CoMn6VTi4 in R-3m | DFT-r2SCAN | density: 6.10 g cm⁻³ | cohesion energy: 4.12 eV/atom | electronic density of states at the Fermi level N(EF): 0.679 per eV per atom
V6P2N in P-62m | DFT-r2SCAN | density: 6.22 g cm⁻³ | E_hull (compound itself excluded from the hull): 166 meV atom⁻¹ | cohesion energy: 5.18 eV/atom | electronic density of states at the Fermi level N(EF): 0.39 per eV per atom
NiCaGe in P4/nmm | DFT-r2SCAN | density: 4.98 g cm⁻³ | cohesion energy: 4.10 eV/atom | electronic density of states at the Fermi level N(EF): 0.69 per eV per atom
AlMgCsCl6 in P312 | r²SCAN+rVV10 | density: 2.50 g cm⁻³ | cohesion energy: 3.68 eV/atom
YIrP in P213 | DFT-r2SCAN | density: 9.05 g cm⁻³ | E_hull (compound itself excluded from the hull): -4 meV atom⁻¹ | cohesion energy: 6.24 eV/atom | electronic density of states at the Fermi level N(EF): 0.18 per eV per atom
NaSbP2O8 in C2/m | r²SCAN+rVV10 | density: 3.77 g cm⁻³ | E_hull (compound itself excluded from the hull): 9 meV atom⁻¹ | cohesion energy: 4.99 eV/atom
SnHfBa2O6 in R-3m | DFT-r2SCAN | density: 7.74 g cm⁻³ | E_hull (compound itself excluded from the hull): 8 meV atom⁻¹ | cohesion energy: 6.14 eV/atom
In2Pt in Fm-3m | DFT-PBEsol | density: 10.90 g cm⁻³ | average distance from each atom to its closest neighbor: 2.759 Å | length of lattice vector a: 6.372 Å | avg. NN distance at the Pt site (8 neighbors): 2.759 Å; vs experiment: density = 10.94 g/cm³ (damiaoite), a = 6.364 Å (diffraction)
A15 IrNb3 | DFT-PBEsol | density: 11.73 g cm⁻³ | average distance from each atom to its closest neighbor: 2.630 Å | length of lattice vector a: 5.109 Å | avg. NN distance at the Ir site (12 neighbors): 2.856 Å; vs experiment: density = 11.52 g/cm³, a = 5.139 Å (A15)
Ti3AlN4 in Pm-3m | DFT-r2SCAN | density: 5.08 g cm⁻³ | E_hull (compound itself excluded from the hull): 169 meV atom⁻¹ | cohesion energy: 6.30 eV/atom | electronic density of states at the Fermi level N(EF): 0.37 per eV per atom
AlNb2 in I4/mmm | DFT-r2SCAN | density: 6.75 g cm⁻³ | E_hull (compound itself excluded from the hull): 141 meV atom⁻¹ | cohesion energy: 5.69 eV/atom | electronic density of states at the Fermi level N(EF): 0.59 per eV per atom; vs experiment: AlNb2 (P42/mnm): density = 6.9 g/cm³
Cr2F5 in C2/c | DFT-r2SCAN | density: 3.96 g cm⁻³ | E_hull (compound itself excluded from the hull): 69 meV atom⁻¹ | cohesion energy: 4.51 eV/atom | electronic density of states at the Fermi level N(EF): 0.21 per eV per atom
SrI2F in P4/nmm | rev-vdW-DF2 | density: 4.73 g cm⁻³ | E_hull (compound itself excluded from the hull): 64 meV atom⁻¹ | electronic density of states at the Fermi level N(EF): 0.11 per eV per atom
TaGdKRbO5 in P4/nmm | DFT-r2SCAN | density: 6.04 g cm⁻³ | E_hull (compound itself excluded from the hull): -7 meV atom⁻¹ | cohesion energy: 6.00 eV/atom
MnAs in P6_3/mmc | DFT-r2SCAN | density: 6.03 g cm⁻³ | E_hull (compound itself excluded from the hull): 30 meV atom⁻¹ | cohesion energy: 3.47 eV/atom | electronic density of states at the Fermi level N(EF): 0.30 per eV per atom; vs experiment: MnAs (hexagonal, P63/mmc): density = 6.2 g/cm³ (X-ray diffraction)
TiMnAs2 in P-3m1 | DFT-r2SCAN | density: 6.02 g cm⁻³ | E_hull (compound itself excluded from the hull): -25 meV atom⁻¹ | cohesion energy: 4.19 eV/atom | electronic density of states at the Fermi level N(EF): 0.43 per eV per atom
bcc Sn | DFT-PBEsol | density: 7.575 g cm⁻³ | average distance from each atom to its closest neighbor: 3.233 Å | length of lattice vector a: 3.734 Å | shortest Sn nearest-neighbor distance: 3.233 Å; vs experiment: Sn (A5, I41/amd): density = 7.3 g/cm³ (298 K)
ordered Ga0.2Al0.8SbO4 in C2/m | DFT-r2SCAN | density: 5.94 g cm⁻³ | E_hull (compound itself excluded from the hull): 8 meV atom⁻¹ | cohesion energy: 5.09 eV/atom
ZnK2Te2 in Ibam | DFT-r2SCAN | density: 3.71 g cm⁻³ | E_hull (compound itself excluded from the hull): -51 meV atom⁻¹ | cohesion energy: 2.59 eV/atom
RuNiF6 in R-3 | r²SCAN+U | density: 4.70 g cm⁻³ | E_hull (compound itself excluded from the hull): -33 meV atom⁻¹
PdBa in Cmcm | DFT-r2SCAN | density: 6.61 g cm⁻³ | E_hull (compound itself excluded from the hull): 9 meV atom⁻¹ | cohesion energy: 3.65 eV/atom | electronic density of states at the Fermi level N(EF): 0.14 per eV per atom
ZrCu4Cd in F-43m | DFT-PBE | density: 8.59 g cm⁻³ | cohesion energy: 3.66 eV/atom | electronic density of states at the Fermi level N(EF): 0.18 per eV per atom
Sn2Mg2Ba in P4/nmm | DFT-PBE | density: 4.74 g cm⁻³ | E_hull (compound itself excluded from the hull): -25 meV atom⁻¹ | cohesion energy: 2.74 eV/atom | electronic density of states at the Fermi level N(EF): 0.23 per eV per atom
Ru4MnSi3 in Im-3m | DFT-PBE | density: 8.89 g cm⁻³ | E_hull (compound itself excluded from the hull): -8 meV atom⁻¹ | cohesion energy: 6.13 eV/atom | electronic density of states at the Fermi level N(EF): 0.20 per eV per atom